| compound | unit cell volume [Å³], experimental |
|---|---|
| Mg2Nb2Co2O9 (alloy, P-3c1, Z = 2, 295 K, powder X-ray diffraction) | 326 |
| Cs3Ti2Cl9 (P63/mmc, Z = 2, diffraction) | 835.8 |
| BaAl2O4 (P6322, Z = 2, diffraction) | 208.3 |
| SiO2 (α-quartz, P3121, 9 atoms per cell, 300 K) | 113.1 |
| Hg2I2 (Hg2Cl2 type, I4/mmm, 8 atoms per cell) | 282.1 |
| Si (Si(III), cI16, Ia-3, 16 atoms per cell, metastable phase made under pressure) | 292.2 |
| Cr3Ga (Pm-3n, 8 atoms per cell) | 100.7 |
| SrCrSnP3O12 (R-3, hexagonal axes, 108 atoms per cell, diffraction) | 1381 |
| CeSF (P4/nmm, Z = 2, diffraction) | 111.5 |
| Rh2O3 (R-3c, hexagonal axes, Z = 6, powder) | 315.7 |
| LiAlO2 (P41212, 16 atoms per cell, 345 K, diffraction) | 166.9 |
| Nb3Sn (cubic, Pm-3n, Z = 2, 300 K, X-ray diffraction) | 148.9 |
| K2IrCl6 (Fm-3m, Z = 4, X-ray diffraction) | 930.3 |
| Cr2O3 (R-3c, hexagonal axes, 30 atoms per cell, diffraction) | 289.2 |
| NaAgF4 (KBrF4 type, I4/mcm, Z = 4, X-ray powder diffraction) | 324.1 |
| NbCrP (orthorhombic TiNiSi-type, Pnma, Z = 4, single crystal, 300 K, Pnma setting, single-crystal x-ray diffraction) | 162 |
| Ti3Li2ZnO8 (ordered spinel, P4332, 56 atoms per cell, X-ray diffraction) | 586.8 |
| C4H3BrO2 (P21/c, 40 atoms per cell, 173 K, diffraction) | 475.7 |
| Na3Sr3GaP4 (P63mc, 22 atoms per cell, diffraction) | 560.8 |
| ZnTe (cubic, F-43m, 8 atoms per cell) | 227 |
| HoP (NaCl type, Fm-3m, Z = 4) | 178.1 |
| Co2TaGa (Cu2MnAl type, Fm-3m, Z = 4) | 207.8 |
| Zr2InN (MAX phase, P63/mmc, 8 atoms per cell) | 137.3 |
| GdPb3 (Pm-3m, Z = 1, X-ray powder diffraction) | 112.4 |
| EuIn2Au (Cmcm, 16 atoms per cell, diffraction) | 389.9 |
| Cs2PbCl6 (Fm-3m, 36 atoms per cell, diffraction) | 1130 |
| GaCuI4 (I-4, 12 atoms per cell, diffraction) | 431 |
| Zr3Sn (A15, Pm-3n, Z = 2, rapidly quenched) | 180.4 |
| MgCl2 (P-3m1, 3 atoms per cell, diffraction) | 68.05 |
| N2H4O3 (P42, Z = 8, 123 K, diffraction) | 622.8 |
| C5H13O3N3 (P-1, Z = 2, 120 K, diffraction) | 432.9 |
| KNbO3 (tetragonal perovskite, P4mm, 5 atoms per cell) | 65.09 |